Simulation summary

C$_{11}$H$_{10}$N$_4$O$_3$ in P$\bar{1}$, No. 2
functional: r2SCAN+rVV10
∂E$_g$/∂p: -31.2 meV/GPa
computed ∂E$_g$/∂(ln V): 0.46 eV
computed dE_g^dir/d ln V: 0.30 eV
bulk modulus: 14.6 GPa

rhombohedral Pb8Zn(BO3)6 in R-3, no. 148
functional: r²SCAN
∂E$_g$/∂p: -109 meV/GPa
computed ∂E$_g$/∂(ln V): 5.20 eV
computed dE_g^dir/d ln V: 4.33 eV
bulk modulus: 47.5 GPa

HfP$_2$Se$_6$ in R3, No. 146
functional: r2SCAN+rVV10
∂E$_g$/∂p: -188 meV/GPa
computed ∂E$_g$/∂(ln V): 3.13 eV
computed dE_g^dir/d ln V: 3.68 eV
bulk modulus: 16.7 GPa

C$_{12}$H$_8$CuN$_6$O$_7$ in C2/c, No. 15
functional: r2SCAN+rVV10
∂E$_g$/∂p: 23.6 meV/GPa
computed ∂E$_g$/∂(ln V): -0.46 eV
computed dE_g^dir/d ln V: 0.48 eV
bulk modulus: 19.7 GPa

TaNaN$_2$ in R$\bar{3}$m, No. 166
functional: r²SCAN
∂E$_g$/∂p: -8.7 meV/GPa
computed ∂E$_g$/∂(ln V): 1.18 eV
computed dE_g^dir/d ln V: -1.03 eV
bulk modulus: 136 GPa

In$_2$S$_3$ in Cm, No. 8
functional: r2SCAN+rVV10
∂E$_g$/∂p: -202 meV/GPa
computed ∂E$_g$/∂(ln V): 5.93 eV
computed dE_g^dir/d ln V: 3.12 eV
bulk modulus: 29.3 GPa
expt.: In2S3 (I41/amd): bulk modulus 57 GPa (powder, 300 K, synchrotron X-ray diffraction in a diamond anvil cell); In2S3 (spinel, Fd-3m): pressure slope of the gap 76 meV/GPa (298 K, indirect gap, optical absorption)

Sr4NF5 in Immm
functional: r²SCAN
∂E$_g$/∂p: 39.6 meV/GPa
computed ∂E$_g$/∂(ln V): -2.41 eV
computed dE_g^dir/d ln V: -2.51 eV
bulk modulus: 60.9 GPa

RhTe$_6$Br$_3$ in R$\bar{3}$c, No. 167
functional: r2SCAN+rVV10
∂E$_g$/∂p: -60.7 meV/GPa
computed ∂E$_g$/∂(ln V): 1.39 eV
computed dE_g^dir/d ln V: 0.35 eV
bulk modulus: 22.9 GPa

BiCa$_2$Ba$_2$AsO in I4mm, No. 107
functional: r2SCAN+rVV10
∂E$_g$/∂p: -59.3 meV/GPa
computed ∂E$_g$/∂(ln V): 2.69 eV
computed dE_g^dir/d ln V: 2.69 eV
bulk modulus: 45.3 GPa

SmRbSe$_2$ in R$\bar{3}$m, No. 166
functional: r2SCAN+rVV10
remark: 4f levels left out
∂E$_g$/∂p: -53.3 meV/GPa
computed ∂E$_g$/∂(ln V): 2.13 eV
computed dE_g^dir/d ln V: 2.24 eV
bulk modulus: 40.0 GPa

Fe$_2$Mg$_3$O$_7$ in Cmc2$_1$, No. 36
functional: r2SCAN+U
∂E$_g$/∂p: -9.5 meV/GPa
computed ∂E$_g$/∂(ln V): 1.53 eV
computed dE_g^dir/d ln V: 1.46 eV
slope of ln(magnetic moment) vs. ln(volume): 0.25
bulk modulus: 160 GPa

Na2H2P2O7·6H2O in C2/c
functional: r2SCAN+rVV10
∂E$_g$/∂p: 140 meV/GPa
computed ∂E$_g$/∂(ln V): -4.31 eV
computed dE_g^dir/d ln V: -4.31 eV
bulk modulus: 30.7 GPa